| crystal | symmetry | system | theory | result | experiment |
|---|---|---|---|---|---|
| KLiSO4 | I-4, no. 82 | - | DFT-HSE06 | volume 14.7 Å³ per atom | KLiSO4 (P63): volume 14.12 Å³/atom (diffraction) |
| Hg2SbF7 | C2/m, no. 12 | - | r²SCAN+D4 | volume 17.6 Å³ per atom | - |
| CoAlO3 | R3c, no. 161 | - | DFT-r2SCAN | E_form -2.31 eV/atom | - |
| LiSiAsS | P3m1, no. 156 | - | DFT-r2SCAN | net magnetization 0.00 μB/atom | - |
| Ta2RuPt | I4/mmm, no. 139 | - | DFT-PBEsol | density of states within about 0.2 eV of the Fermi energy 0.662 states/eV per atom; average Fermi velocity 5.721 10⁵ m/s; VRH shear modulus G 94.64 GPa; Hill-averaged Young's modulus 254.4 GPa; elastic stiffness c11 327.8 GPa; elastic stiffness c12 266.2 GPa | - |
| alpha-ThSi2-type LaSi2 | - | using the SrSi2 cell parameters | DFT-PBE | density of states within about 0.2 eV of the Fermi energy 0.471 states/eV per atom | - |
| white tin (Sn) | - | +4.5% (001) biaxial strain, out-of-plane dimension fixed | DFT-r2SCAN | lowest zone-centre optic mode frequency (negative when imaginary) 40.04 cm-1 | - |
| chalcopyrite-type LiPN2 | - | -1% strain applied along the [100] axis | HSE06@PBE | calculated band gap 5.09 eV | - |